Computed values

LuAu2 in I4/mmm by a learned potential, harmonic, at constant volume, on a structure that the potential relaxed and DFT didn't → MLIP harmonic CV(298 K) 73.5 J/(mol K)
ordered Na0.5Li1.5S in Pn-3m, cubic by PET-OMAD-S (machine-learned potential) → average linear thermal expansion coefficient at 300 K 22.69 ×10⁻⁶ K⁻¹, Grüneisen γ(300 K) 1.227, Cp(300 K) 68.13 J/(mol K), S(298.15 K) 75.54 J/(mol K)
Zr5Pb3N in P63/mcm by a learned potential, quasi-harmonic to first order, at constant pressure, on a structure that the potential relaxed and DFT didn't → heat capacity at constant pressure at 300 K by a learned potential 213.3 J/(mol K)
rock-salt BaTe in Fm-3m by DFT (PBE) → average linear thermal expansion coefficient at 300 K 16.31 ×10⁻⁶ K⁻¹, Grüneisen γ(300 K) 1.518, Cp(300 K) 50.40 J/(mol K), S(298.15 K) 102.66 J/(mol K); vs expt.: standard entropy 99.6 J/(mol K) (298 K)
Gd2Th5O13 in P1, triclinic by r2SCAN, quasi-harmonic to first order, at constant pressure → heat capacity at constant pressure at 300 K (r2SCAN) 420 J/(mol K)
(H3O)UO2(PO4) in P21/c, monoclinic by PET-OMat, harmonic, at constant volume, on a structure that the potential relaxed and DFT didn't → MLIP harmonic CV(298 K) 173 J/(mol K)
half-Heusler HfPtGe in F-43m by DFT (PBEsol) → lowest optical-branch frequency at the BZ center (negative for an imaginary mode) 173.0 1/cm, ⟨ε∞⟩ 16.85, average linear thermal expansion coefficient at 300 K 6.699 ×10⁻⁶ K⁻¹, Grüneisen γ(300 K) 1.603, Cp(300 K) 72.09 J/(mol K), S(298.15 K) 105.72 J/(mol K)
LiAl(BH4)4 in P-4, tetragonal by r2SCAN+rVV10, harmonic → r2SCAN first phonon gap ω_top/ω_bottom (no gap = 1) 1.02, r2SCAN ZPE 206.3 meV atom⁻¹, S_vib(298 K, r2SCAN) 207 J/(mol K), harmonic heat capacity at 298 K by r2SCAN 216 J/(mol K)
LuTiRu2 in Fm-3m, cubic by DFT (PBEsol) → average linear thermal expansion coefficient at 300 K 8.430 ×10⁻⁶ K⁻¹, Grüneisen γ(300 K) 1.841, Cp(300 K) 97.12 J/(mol K), S(298.15 K) 132.52 J/(mol K)
ZnBe5N4 in P3m1, trigonal by r2SCAN, harmonic, at constant volume → harmonic heat capacity at 298 K by r2SCAN 143 J/(mol K)
HoAl2 in Fd-3m by PET-OMat corrected by PBEsol, by thermodynamic integration → melting temperature from a DFT-corrected interatomic potential 1822 K, heat of fusion by a potential corrected by DFT 91.2 kJ/mol, volume change on fusion from a machine-learning potential with DFT corrections 10.5 %; vs expt.: melting point 1803 K
LiCu3Zn2 in P-3m1 by PBEsol, quasi-harmonic to first order, at constant pressure, with the electrons' part, if any → molar heat capacity Cp at 300 K using the PBEsol functional 144.0 J/(mol K)
LiPd2H2 in I4/mmm, tetragonal, element: Pd by a learned potential, harmonic, at constant volume, on a structure that the potential relaxed and DFT didn't → MLIP harmonic CV(298 K) 89.5 J/(mol K)
AuAlGeSe4 in Pc, monoclinic, element: Au by a learned potential, harmonic, at constant volume, on a structure that the potential relaxed and DFT didn't → MLIP harmonic CV(298 K) 161.7 J/(mol K)
antifluorite dicalcium silicide (Ca2Si) by r2SCAN, harmonic, at constant volume → harmonic heat capacity at 298 K by r2SCAN 70.2 J/(mol K)
ThV2O7 in R-3m, rhombohedral by PBEsol, harmonic → top-to-bottom frequency ratio of the lowest-lying gap in the PBEsol phonon spectrum (1 when there is no gap) 1.04, harmonic ZPVE at the GGA-PBEsol level 66.9 meV atom⁻¹, S_vib (298 K, PBEsol) 248 J/(mol K), constant-volume heat capacity at 298 K (PBEsol, harmonic approximation) 189 J/(mol K)